First-principles data

compound & symmetry & system & experiment & functional & result \\
\hline
Nb3In on GaAs(001) & - & - & - & r2SCAN meta-GGA & interface energy 0.39 J m-2 \\
nickel iron telluride Ni$_{2}$FeTe$_{3}$ & P2$_{1}$/m & - & - & r2SCAN+rVV10 & magnetisation μ$_{0M}$ 0.25 T; spin polarization of the density of states at the Fermi level 35 % \\
ordered Ge$_{0.3125}$Si$_{0.6875}$ & Cm & missing Ge atom, site 2a at 0.87 0 0.06 & - & HSE06 hybrid DFT & (0/1−) acceptor level above the valence band 0.58 eV; (0/1−) acceptor level below the conduction band 0.47 eV; (1−/2−) double acceptor level above the valence band 0.92 eV; (1−/2−) double acceptor level below the conduction band 0.13 eV \\
rhombohedral perovskite lanthanum aluminium oxide & - & -4.5% biaxial strain in the (0001) plane & unstrained LaAlO3 (R-3c): refractive index 2 (single crystal, at 611 nm); unstrained LaAlO3 (perovskite, R-3c): electronic permittivity 4.51 (single crystal, FTIR reflectivity with factorized TO-LO fit) & GGA-PBEsol & frequency of the lowest Γ-point optical mode (negative values denote imaginary frequencies) -121.3 cm⁻¹; direction-averaged optical dielectric constant 4.870; directionally averaged long-wavelength refractive index 2.207; optical birefringence (extraordinary minus ordinary) -0.001 \\